Calculated properties

r2SCANh run on Nb2FeMnLaCa2SrO12 (Cc) finished: ΔEf = -2.99 eV/atom
r2SCAN run on Ga2Ni3Ca2 (C2/m) finished: ΔEf = -0.34 eV/atom
PBEsol run on GaMn2Ge (Fm-3m) finished: ΔEf = -0.03 eV/atom
HSE06 run on Ca3Nb4O12F2 (R-3m) finished: ΔEf = -3.09 eV/atom
r2SCAN run on Ba2SrP2O8 (R-3m) finished: ΔEf = -3.15 eV/atom
PET-OMat-S+D3(BJ) (machine-learned potential) run on SbAlPAs (Cm) finished: ΔEf = -0.04 eV/atom
r2SCAN+rVV10 run on Ag2Te2Se (C2/m) finished: ΔEf = -0.01 eV/atom
LDA run on C5H7Br2N5 (Pnma) (remark: doubtful: it includes the strain energy of another functional's geometry) finished: ΔEf = -0.40 eV/atom
HSE06 run on GaAlIn2Zr2Ta2 (P4mm), 1/1 superlattice finished: ΔEf = -0.26 eV/atom
r2SCAN run on MnTl3K3O8 (R-3m) finished: ΔEf = -1.33 eV/atom
rVV10 run on Ta2Rb3AsS11 (Cc) finished: ΔEf = -0.90 eV/atom
r2SCAN run on HgCd3SSe2Te (Cm) finished: ΔEf = -0.59 eV/atom
r2SCAN run on InAg2SrS4 (I-42m) finished: ΔEf = -0.91 eV/atom
r2SCAN+SOC run on AlPt5 (Cmmm) (remark: doubtful: it includes the strain energy of another functional's geometry) finished: ΔEf = -0.46 eV/atom
PET-MAD-S 1.6 (machine-learned potential) run on ZrBaN2 (I-42d) finished: ΔEf = -1.48 eV/atom
LDA run on NiBaS3 (P63/mmc) (remark: doubtful: it includes the strain energy of another functional's geometry) finished: ΔEf = -1.07 eV/atom
r2SCAN+rVV10 run on TiBeSe3 (Cmcm) finished: ΔEf = -1.05 eV/atom
r2SCAN run on Al8Si (I4/mmm) finished: ΔEf = 0.06 eV/atom
LDA run on ZnBH5 (C2/c) (remark: doubtful: it includes the strain energy of another functional's geometry) finished: ΔEf = -0.02 eV/atom
B3LYP run on Ir2Nd (Fd-3m) finished: ΔEf = -0.90 eV/atom [expt.: formation enthalpy -202.8 kJ/mol (powder, direct synthesis calorimetry)]
r2SCAN+rVV10 run on La3FeSb (Pm-3m) finished: ΔEf = -0.48 eV/atom
r2SCAN+rVV10 run on Na2Si2O5·10H2O (C2) finished: ΔEf = -1.44 eV/atom
r2SCAN run on Al3MnNb12 (Pmmm) finished: ΔEf = -0.18 eV/atom
HSE06 run on CsCl-type AgSc finished: ΔEf = -0.26 eV/atom [expt.: formation enthalpy -52.5 kJ/mol]